DFT results

Formula & Space group & Theory & Remark & Result & experiment \\
\hline
trigonal PuYBaO$_{6}$ & P-31c, trigonal & r²SCAN & - & modulus of the Pu atomic spin moment with SO coupling 1.06 μ_B; net μ$_{spin}$ (SOC) 0.96 μB per formula unit & - \\
non-crystalline niobium-oxygen (28.6 at.% Nb and 71.4 at.% O) & - & r2SCAN+rVV10 & a learned potential made the glass; the cells have voids & harmonic lattice specific heat C$_{V}$ at 500 K 0.578 J/g·K; harmonic lattice specific heat C$_{V}$ at 600 K 0.599 J/g·K & - \\
orthorhombic In$_{2}$Ca$_{2}$O$_{5}$ & Ima2, orthorhombic & r²SCAN & - & volume 14.2 Å³ per atom & - \\
rhombohedral Rb₄LiPa₃S₈ & No. 166 & r2SCAN+rVV10 & - & magnetization M 0.25 Bohr magnetons per atom & - \\
α-SrSi$_{2}$ & - & PET-OMAD-S (machine-learned potential) & - & Poisson's ratio (Hill) 0.274; longitudinal sound velocity v$_{l}$ (polycrystalline) 5.333 km s⁻¹; polycrystalline transverse sound velocity 2.974 km s⁻¹; Θ$_{D}$ (elastic) 347.8 K & Debye temperature 380 K (polycrystal, from elastic constants, quoted from Hashimoto et al.) \\
Cs2Ag2TiTe4 & C222 & HSE & - & calculated E$_{g}$ (direct) 1.97 eV; calculated band gap with SOC 1.56 eV; calculated lowest direct energy gap with spin–orbit effects 1.96 eV & - \\
monoclinic V$_{2}$Sc$_{2}$O$_{7}$ & C2/m, monoclinic & r²SCAN & - & highest spin moment of any atom 0.834 μ_B & - \\
GaAlN2 & Pna21 & r2SCAN+rVV10 & - & bulk modulus 207 GPa & - \\